At the PET-OMat-S (machine-learned potential) level, IrNi3Sc2 (space group #166) shows an elastic constant C44 of 64.46 GPa, a Poisson's ratio (Hill average) of 0.317, a longitudinal speed of sound in a polycrystal of 5.255 km/s, a transverse speed of sound in a polycrystal of 2.720 km/s and an elastic Debye temperature of 372.2 K.

According to PET-MAD-S 1.6 (machine-learned potential), Ge3Si10Sn (space group #160) has an elastic constant C44 of 42.01 GPa, a Poisson's ratio (Hill average) of 0.249, a Vickers hardness (empirical estimate) of 7.203 GPa, a longitudinal speed of sound in a polycrystal of 6.486 km/s, a transverse speed of sound in a polycrystal of 3.751 km/s and an elastic Debye temperature of 445.1 K.

According to MACE-MPA-0 (machine-learned potential), As2In5Sb3 (space group #166) has an elastic constant C44 of 30.90 GPa, a Poisson's ratio (Hill average) of 0.332, a longitudinal speed of sound in a polycrystal of 3.320 km/s, a transverse speed of sound in a polycrystal of 1.667 km/s and an elastic Debye temperature of 186.6 K.

According to SevenNet-0 (machine-learned potential), AsIn5Sb4 (space group #82) has an elastic constant C44 of 14.79 GPa, a Poisson's ratio (Hill average) of 0.351, a Vickers hardness (empirical estimate) of 1.906 GPa, a longitudinal speed of sound in a polycrystal of 3.194 km/s, a transverse speed of sound in a polycrystal of 1.531 km/s and an elastic Debye temperature of 156.6 K.

At the PET-OMat-S (machine-learned potential) level, AlHfNi6 (space group #123) shows an elastic constant C44 of 124.8 GPa, a Poisson's ratio (Hill average) of 0.290, a longitudinal speed of sound in a polycrystal of 5.629 km/s, a transverse speed of sound in a polycrystal of 3.062 km/s and an elastic Debye temperature of 443.9 K.

According to MACE-MPA-0 (machine-learned potential), Hf2O9Pb3Sn (space group #156) has an elastic constant C44 of 54.22 GPa, a Poisson's ratio (Hill average) of 0.287, a longitudinal speed of sound in a polycrystal of 4.789 km/s, a transverse speed of sound in a polycrystal of 2.618 km/s and an elastic Debye temperature of 356.0 K.

At the GAM level, Heusler TiRu2Ga (space group Fm-3m) shows an elastic constant C44 of 130.5 GPa, a Poisson's ratio (Hill average) of 0.272, a longitudinal speed of sound in a polycrystal of 6.103 km/s, a transverse speed of sound in a polycrystal of 3.417 km/s and an elastic Debye temperature of 467.8 K.

At the PET-OMat-S (machine-learned potential) level, MoRh5V4 (space group #123) shows an elastic constant C44 of 134.1 GPa and a Poisson's ratio (Hill average) of 0.303.

At the DFT (PBEsol) level, CoRu3Sc2 (space group #166) shows an elastic constant C44 of 53.58 GPa, a Poisson's ratio (Hill average) of 0.362, a longitudinal speed of sound in a polycrystal of 5.789 km/s, a transverse speed of sound in a polycrystal of 2.691 km/s and an elastic Debye temperature of 364.9 K.

At the r2SCAN meta-GGA level, HfPd3 (space group #221) shows an elastic constant C44 of 108.3 GPa, a Poisson's ratio (Hill average) of 0.297, a longitudinal speed of sound in a polycrystal of 4.965 km/s, a transverse speed of sound in a polycrystal of 2.666 km/s and an elastic Debye temperature of 353.6 K.

At the SevenNet-0 (machine-learned potential) level, Ba4MgZn (space group #123) shows an elastic constant C44 of 4.49 GPa, a Poisson's ratio (Hill average) of 0.299, a longitudinal speed of sound in a polycrystal of 2.341 km/s, a transverse speed of sound in a polycrystal of 1.253 km/s and an elastic Debye temperature of 116.4 K.

According to HISS, AlAuHfPd (space group #216) has an elastic constant C44 of 28.55 GPa, a Poisson's ratio (Hill average) of 0.439, a longitudinal speed of sound in a polycrystal of 3.942 km/s, a transverse speed of sound in a polycrystal of 1.304 km/s and an elastic Debye temperature of 171.8 K.

According to PET-OMAD-S (machine-learned potential), CsAgS (space group P63/mmc) has an elastic constant C44 of 15.73 GPa, a Poisson's ratio (Hill average) of 0.270, a longitudinal speed of sound in a polycrystal of 3.368 km/s, a transverse speed of sound in a polycrystal of 1.891 km/s and an elastic Debye temperature of 206.2 K.

According to SevenNet-l3i5 (machine-learned potential), Hf3PdRu2 (space group #123) has an elastic constant C44 of 29.49 GPa, a Poisson's ratio (Hill average) of 0.433, a longitudinal speed of sound in a polycrystal of 3.932 km/s, a transverse speed of sound in a polycrystal of 1.351 km/s and an elastic Debye temperature of 175.5 K.

At the PET-OMat-S (machine-learned potential) level, Sc4ZrTiIn6 (space group I4/mmm) shows an elastic constant C44 of 59.37 GPa, a Poisson's ratio (Hill average) of 0.260, a longitudinal speed of sound in a polycrystal of 4.425 km/s, a transverse speed of sound in a polycrystal of 2.519 km/s and an elastic Debye temperature of 298.0 K.

According to PET-OMat-S (machine-learned potential), CuIr4Ni (space group #156) has an elastic constant C44 of 73.80 GPa, a Poisson's ratio (Hill average) of 0.318, a longitudinal speed of sound in a polycrystal of 4.756 km/s, a transverse speed of sound in a polycrystal of 2.458 km/s and an elastic Debye temperature of 342.4 K.

According to PET-OMat-S (machine-learned potential), NiSc2SiO6 (space group R-3) has an elastic constant C44 of 66.31 GPa, a highest zone-centre vibration of the computed cell of 725.6 cm⁻¹, a Poisson's ratio (Hill average) of 0.295, a longitudinal speed of sound in a polycrystal of 7.443 km/s, a transverse speed of sound in a polycrystal of 4.013 km/s and an elastic Debye temperature of 615.8 K.

At the BEEF-vdW level, SrLaInSn (space group F-43m) shows an elastic constant C44 of 28.61 GPa and a Poisson's ratio (Hill average) of 0.314.

According to r2SCAN meta-GGA, chalcopyrite copper gallium telluride has an elastic constant C44 of 37.52 GPa, a highest zone-centre vibration of the computed cell of 204.5 cm⁻¹, a Poisson's ratio (Hill average) of 0.280, a longitudinal speed of sound in a polycrystal of 3.943 km/s, a transverse speed of sound in a polycrystal of 2.179 km/s and an elastic Debye temperature of 239.9 K. Experiment gives it a longitudinal speed of sound of 3.985 km/s (polycrystal, ultrasonic pulse-echo), a transverse speed of sound of 2.072 km/s and a Debye temperature of 226.2 K (extrapolated to 0 K).

At the PET-OMat-S (machine-learned potential) level, HfRu2Si2 (space group #139) shows an elastic constant C44 of 62.96 GPa, a Poisson's ratio (Hill average) of 0.331, a longitudinal speed of sound in a polycrystal of 5.577 km/s, a transverse speed of sound in a polycrystal of 2.805 km/s and an elastic Debye temperature of 375.3 K.

According to DFT (PBEsol), strontium telluride (space group #194) has an elastic constant C44 of 25.58 GPa, a Poisson's ratio (Hill average) of 0.258, a longitudinal speed of sound in a polycrystal of 3.583 km/s, a transverse speed of sound in a polycrystal of 2.046 km/s and an elastic Debye temperature of 203.7 K.

At the MACE-MPA-0 (machine-learned potential) level, Ru3Ta (space group #139) (same cell size and shape as TaAl3) shows an elastic constant C44 of 105.9 GPa, a Poisson's ratio (Hill average) of 0.341, a longitudinal speed of sound in a polycrystal of 4.920 km/s, a transverse speed of sound in a polycrystal of 2.416 km/s and an elastic Debye temperature of 325.4 K.

According to DFT (PBEsol), CdPbTe2 (space group #166) has an elastic constant C44 of 25.30 GPa, a Poisson's ratio (Hill average) of 0.324, a longitudinal speed of sound in a polycrystal of 3.106 km/s, a transverse speed of sound in a polycrystal of 1.587 km/s and an elastic Debye temperature of 170.1 K.

At the PET-OMat-S (machine-learned potential) level, GaIn2NSb2 (space group #115) shows an elastic constant C44 of 27.16 GPa, a Poisson's ratio (Hill average) of 0.330, a Vickers hardness (empirical estimate) of 3.115 GPa, a longitudinal speed of sound in a polycrystal of 3.737 km/s, a transverse speed of sound in a polycrystal of 1.881 km/s and an elastic Debye temperature of 210.8 K.